PBEsol gives 3C-SiC [F-43m] a volume of 10 Å³/atom. In experiments on it, the volume is 10.35 Å³/atom (diffraction).
r²SCAN+rVV10 gives S$_{4}$SnSr$_{3}$ [#160] a greatest mass of either carrier in any direction of 0.46 mₑ.
PBEsol gives CaMgPd [#129] (wavelength: 800, thickness: 10) a least plasma energy over polarisations of 3.51 eV, a ratio of the second-greatest to the greatest of the three principal plasma energies of 1, a reflectance at 800 nm of 79 %, a plasmonic quality −ε1/ε2 at 800 nm of 1.38, a lightness L* of 87 and a redness a* of -1.
r²SCAN gives Li2RhGa2 [R-3m] a formation energy of -0.5 eV/atom.
PBEsol gives zinc-blende SiGe [F-43m] (-1.6% biaxial strain in the (001) plane) a volume of 21 Å³/atom.
r²SCAN predicts that Cu$_{6}$LiPt [#123] has a resistivity at 300 K of a square wire 8 nm wide in r2SCAN of 14.3 μΩ cm.
PET-MAD-S 1.6 (machine-learned potential) predicts that CNNb$_{2}$W$_{2}$ [#99] (remark: without LO-TO splitting) has a highest zone-center phonon frequency of 639 cm-1.
r²SCAN+rVV10 gives CoHf2Te2 [P63/mmc] a largest atomic moment of 1.11 μB, a magnetisation of 0.01 T, a size of the spin polarisation at Fermi level of 47 % and a lead of parallel spins over the best other order of 5 meV per magnetic atom.
r²SCAN+rVV10 gives indium oxide hydroxide [#31] a density of 6.18 g/cm³ and an energy above competing phases of -10 meV/atom. When InO(OH) (Pmn21) is measured, the density is 6.25 g/cm³ (X-ray density).
r²SCAN predicts that CdK$_{2}$O$_{2}$ [#60] has a volume of 19 Å³/atom. Experiment gives it a volume of 19.20 Å³/atom (diffraction).
PBEsol on HSE06 bands+SOC gives BInPSb [#156] an electron mobility at 300 K (mean over directions) of 388.3 cm²/(V s), an electron mobility at 300 K (in the basal plane) of 339.8 cm²/(V s), an electron mobility at 300 K (along c) of 485.3 cm²/(V s), a hole mobility at 300 K (mean over directions) of 707.0 cm²/(V s), a hole mobility at 300 K (in the basal plane) of 871.6 cm²/(V s) and a hole mobility at 300 K (along c) of 377.7 cm²/(V s).
r²SCAN predicts that AlGaP$_{2}$ [#115] has a mean electron effective mass of 0.48 m_e.
r²SCAN predicts that GaMn$_{2}$ [#129] has a largest atomic moment of 3.78 μB, a magnetisation of 0.00 T, a size of the spin polarisation at Fermi level of 0.0 % and a lead of parallel spins over the best other order of -5 meV per magnetic atom. In experiments on GaMn2 (phase not stated), the saturation magnetisation is 0.59 T (298 K).
r²SCAN gives CHf$_{4}$Ti$_{2}$ [#164] a density of 10.65 g/cm³, a cohesive energy of 6.35 eV/atom and a states at Fermi level of 0.593 per eV per atom.
PBEsol predicts that strontium titanium trioxide [#160] has a mean electronic relative permittivity of 6.238, a long-wavelength refractive index (mean over directions) of 2.498 and a birefringence (extraordinary less ordinary index) of -0.018. When SrTiO3 (Pm-3m) is measured, the electronic permittivity is 6.2 (square of refractive index) and the refractive index is 2.3853 (at 640 nm). When SrTiO3 (phase not stated) is measured, the size of the birefringence is 0.001 (single crystal, 99% 18O-substituted, ferroelectric, approximate low-temperature maximum, zero field, rotating analyzer).
r²SCAN gives sodium hexafluoroarsenate(V) [#146] a density of 2.89 g/cm³ and an energy above competing phases of 42 meV/atom.